Computed values

crystal; space group; case; method; atomic volume [A^3/atom]; experiment
Y3BiSe; Pnma; -; r²SCAN+rVV10; 27.4; -
FeCo7; Fm-3m; -; r2SCAN; 11.0; -
Rh3Ni2; R-3m; -; optPBE-vdW; 13.1; -
Bi4Si3S12; I-43d; -; r2SCAN; 25.4; -
AgPuBr4; C2/m; -; r²SCAN+rVV10; 31.0; -
Sc2Zr8O19; P-4m2; -; r2SCAN; 11.4; -
V3Fe4; I4/mmm; +2% biaxial strain in the (001) plane; PET-OMat-S (machine-learned potential); 12.4; -
W2Be3Si; P63/mmc; -; r2SCAN; 10.9; -
Y2NiF8; C2/m; -; HSE06; 13.1; -
MgLuAlO4; Imma; -; r²SCAN+D3(BJ); 11.4; -
ordered InSb0.5As0.5; P-6m2; -; BEEF-vdW; 27.5; -
Tl3ThSb3Se8; R-3m; -; r²SCAN+rVV10; 30.2; -
Mg3Ca; Pm-3m; -; PBEsol; 26.4; -
In2Ga4Te3SSe2; Cm; -; rVV10; 30.0; -
GdScO3; R-3; -; r2SCAN; 13.4; GdScO3 (Pnma): volume = 12.47 Å³/atom (diffraction)
Sc4GaSiN2; P-6m2; -; r2SCAN; 15.4; -
D019 MoCo3; -; -; EAM (force field); 12.2; volume = 11.69 Å³/atom (diffraction)
Ge3Te4; R-3m; -; rev-vdW-DF2; 27.7; -
Ta2NbWRu2; Cmmm; at 10 GPa; MACE-MPA-0 (machine-learned potential); 15.7; -
MoPd4Au3; I4/mmm; -; r2SCAN; 15.9; -
Cu3Ga; Pm-3m; -; r2SCAN; 12.1; -
CaLaPt4; C2/m; -; r²SCAN+SOC; 22.3; -
BaTi4O9; Pmmn; -; BLYP; 13.1; -
LiScPo2; P-3m1; -; r²SCAN+rVV10; 27.6; -